Calculated properties

formula, space group, system, expt., theory, volume [Å³ per atom]
tetragonal Zn2RuZr, P4/mmm, -, -, r2SCAN meta-GGA, 15.7
triclinic NbCoSr3N4, P-1, -, -, r2SCAN meta-GGA, 18.1
hexagonal In3RuY2, P6_3/mmc, -, -, r2SCAN meta-GGA, 22.5
orthorhombic Sb2Se3, Pnma, -, volume = 27.09 Å³/atom (diffraction), "PET-OMat (a learned potential that was trained on PBE), at its own relaxed structure and not DFT's", 29.7
monoclinic Al11CoY, C2/m, -, -, r2SCAN meta-GGA, 16.3
tetragonal Al4Zn3CuY2, P-4m2, -, -, r2SCAN meta-GGA, 18.0
monoclinic Cu2Ag2F7, C2/m, -, -, r2SCAN meta-GGA, 14.8
tetragonal Al2GaAs2Sb, I-4m2, P = 1.5 GPa, -, DFT-LDA, 23.7
BaMg4In, Cmcm, -, -, r2SCAN meta-GGA, 29.0
NiSnGe, F-43m, -, -, r2SCAN meta-GGA, 17.7
trigonal GaMn8V3, P3m1, -, -, r2SCAN meta-GGA, 13.3
tetragonal SrCu2B2O6, I-42m, -, "volume = 12.21 Å³/atom (100 K, diffraction)", r2SCAN meta-GGA, 12.3